Calculated properties

As measured, NiGa (Pm-3m) has a formation enthalpy of -89.81 kJ/mol (powder, 298 K, direct synthesis calorimetry). We ran DFT (r2SCAN) on B2 NiGa (Pm-3m) and found that its formation energy is -0.36 eV/atom.
When Eu4Be3Ge3F2 (R3m) is calculated with DFT (r2SCAN), the density is 6.42 g/cm³, the energy above competing phases is 23 meV/atom, the cohesive energy is 4.21 eV/atom and the states at Fermi level is 0.56 per eV per atom.
When BaTiSe3 (P6_3/mmc) is calculated with rev-vdW-DF2, the volume is 25.4 Å³/atom.
We ran DFT (r2SCAN) on LaTaON2 (Cc) and found that its magnetic moment is 0.00 μB/atom.